compound; space group; system; functional; remark; result; expt.
CaPtAs; I4₁md, no. 109; -; r²SCAN; metallic, and in good metals electrons carry most of the heat; "bulk over shear modulus 2.78; longitudinal sound speed 4.17 km/s; transverse sound speed 2.05 km/s; mean sound speed 2.31 km/s; Debye temperature 248 K; minimum lattice thermal conductivity 0.60 W/(m K)"; CaPtAs (tetragonal noncentrosymmetric CaPtAs type, I41md): Debye temperature 260 K (single crystal, calorimetric, low-temperature specific heat)
WMo2Se6; P3m1; -; r²SCAN and r²SCAN+rVV10; signs depend on the cell's orientation; "ions' part of the Pockels coefficient (r33) 0.02 pm/V; ions' part of the Pockels coefficient (r22) 0.03 pm/V; ions' part of the Pockels coefficient (r51) 0.01 pm/V; ions' part of the Pockels coefficient (r13) 0.00 pm/V"; -
BaGaInS₄; P4/nbm, no. 125; cell parameters taken from SrGaInS₄; AM05; -; calculated smallest direct gap 2.626 eV; -
HgH; Fddd; -; r²SCAN+rVV10; -; "nearest neighbours (H–H) 0.75 Å; nearest neighbours (Hg–Hg) 3.23 Å"; -